{"formula": "Fe2OF3", "sg": "Imma", "xc": "r2SCAN+U", "field gradient Vzz (O) [×10²¹ V/m²]": -4.72, "field gradient's asymmetry (O)": 0.08, "quadrupole coupling size (O) [MHz]": 2.92, "highest NQR line (O) [MHz]": 0.874}
{"formula": "amorphous Si0.63Al0.37O0.96N0.57", "xc": "r2SCAN+rVV10", "remark": "a learned potential made the glass; this method failed its lab check; its conductivities tend to be low", "Allen-Feldman thermal conductivity (100 K) [W/(m K)]": 0.485, "Allen-Feldman thermal conductivity (150 K) [W/(m K)]": 0.756, "Allen-Feldman thermal conductivity (200 K) [W/(m K)]": 0.961, "Allen-Feldman thermal conductivity (250 K) [W/(m K)]": 1.11, "Allen-Feldman thermal conductivity (400 K) [W/(m K)]": 1.38, "Allen-Feldman thermal conductivity (500 K) [W/(m K)]": 1.47}
{"formula": "BiLuO3(11-20) slab", "sg": "R3c", "case": "5.9 Å thin film", "xc": "DFT (r2SCAN)", "surface electron affinity [eV]": 1.80}
{"formula": "Ti2N2S", "sg": "I4/mmm", "xc": "DFT (PBEsol)", "volume [Å³ per atom]": 16.4}
{"formula": "Zn5Cu5Y2", "sg": "Pmmm", "xc": "DFT (r2SCAN)", "energy of formation [eV per atom]": -0.28}
{"formula": "Ba6Si2Bi", "sg": "Immm", "xc": "DFT (r2SCAN)", "energy of formation [eV per atom]": -0.59}
{"formula": "YRbFr2Br6", "sg": "Fm-3m", "xc": "r2SCAN+rVV10", "highest NQR line (Br) [MHz]": 20.4}
{"formula": "RhNi2W", "sg": "Pmmn", "xc": "DFT (r2SCAN)", "mean interband ε2 from 800 to 2500 nm": 43}
{"formula": "PuCsHCl6", "sg": "P1", "xc": "r2SCAN+rVV10", "energy above hull [meV/atom]": 61, "cohesive energy [eV/atom]": 3.49, "density [g/cm³]": 3.51, "formation energy with spin-orbit coupling [eV/atom]": -1.868}
{"formula": "ZnAgZr", "sg": "P-6m2", "xc": "DFT (r2SCAN)", "absorption of a small sphere in water (400 to 700 nm) [μm²/μm³]": 15, "absorption of a small sphere in water (700 to 1350 nm) [μm²/μm³]": 3.5}
{"formula": "CdBaGeSe4", "sg": "Ama2", "xc": "r2SCAN+rVV10 shifted to the HSE06 gap", "computed onset above band gap [eV]": 0.59, "onset of direct absorption at 10 per μm [eV]": 3.45, "direct absorption at 589 nm [per μm]": 0.00, "efficiency of an ideal solar cell 0.5 μm thick by direct absorption [%]": 4.4}
{"formula": "Bi3GaIn12", "sg": "P4/mmm", "xc": "DFT (r2SCAN)", "reflectance (450 nm) [%]": 82, "reflectance (550 nm) [%]": 80, "reflectance (633 nm) [%]": 82, "reflectance (650 nm) [%]": 83}
{"formula": "Ni2Fe(010) slab", "sg": "Immm", "xc": "DFT (r2SCAN)", "surface energy [J/m²]": 2.59}
{"formula": "potassium ytterbium tungstate", "sg": "C2/c", "xc": "HSE06+D3", "computed band gap [eV]": 4.85}
{"formula": "Pnma NiSi(011) on Fdd2 Ba3P4(010)", "xc": "r2SCAN+rVV10", "shortest distance across [Å]": 2.24, "interface dipole [eV]": 2.05}
{"formula": "body-centered cubic magnesium(100) slab", "case": "Mg termination above Mg", "xc": "DFT (r2SCAN)", "outer atoms move out from slab middle (Mg) [Å]": -0.01}
{"formula": "CaSr3Se4", "sg": "P4/mmm", "xc": "r2SCAN+rVV10", "distance to the next valence band [eV]": 0.00}
{"formula": "C15 YPt2(110) on a cubic Ar(110) substrate", "xc": "r2SCAN+rVV10", "shortest distance across [Å]": 3.73, "interface dipole [eV]": 0.39}
{"formula": "RhCaSe3", "sg": "Cmcm", "case": "biaxial ε_∥ = +2%, (001) plane", "xc": "DFT (r2SCAN)", "longest distance from Rh to its first shell of neighbours [Å]": 2.538, "strain normal to the (001) plane [%]": -1.553}
{"formula": "ZnAg2SiO4", "sg": "Pc", "case": "biaxial ε_∥ = +1.5%, (001) plane", "xc": "hybrid DFT (HSE06)", "volume [Å³ per atom]": 13.4, "expt.": "unstrained ZnAg2SiO4 (Pc): volume = 12.98 Å³/atom (diffraction)"}
{"formula": "Sn4Ti2SrBaO12", "sg": "I4mm", "case": "biaxial ε_∥ = +2%, (001) plane", "xc": "M06-2X", "computed smallest direct gap [eV]": 6.233}
{"formula": "HfSr3Ge2O9", "sg": "P-3m1", "case": "substitutional S on the O site (S(O)) (next to 1 Ge and 1 Hf), site fraction 1/27", "xc": "DFT (PBEsol)", "substitution energy [eV]": 4.29}
{"formula": "Dy2ReO5", "sg": "I4/m", "xc": "DFT (r2SCAN)", "remark": "4f levels left out", "energy above hull [meV/atom]": 10, "density [g/cm³]": 9.43, "formation energy with spin-orbit coupling [eV/atom]": -3.085}
{"formula": "Ni2In-type GaNiMn", "xc": "DFT (r2SCAN)", "elastic constant (C11) [GPa]": 269, "elastic constant (C12) [GPa]": 119, "elastic constant (C13) [GPa]": 63.6, "elastic constant (C33) [GPa]": 231, "elastic constant (C44) [GPa]": 50.2}